Simulation summary

- monoclinic PbTiO3 (lead titanium oxide) in No. 11, +3% biaxial strain parallel to (100): DFT (r2SCAN) average volume per atom 15.8 Å³ per atom [measured: unstrained PbTiO3 (P4mm): volume 12.67 Å³/atom (158 K, diffraction)]
- hexagonal MnCo6P4 (manganese cobalt phosphide) in No. 187: DFT (r2SCAN) average volume per atom 11.0 Å³ per atom
- WTaCo3Ir in R3m: HSE12 average volume per atom 13.0 Å³ per atom
- tetragonal intermetallic TiCrNi14 in No. 123: DFT (r2SCAN) average volume per atom 10.9 Å³ per atom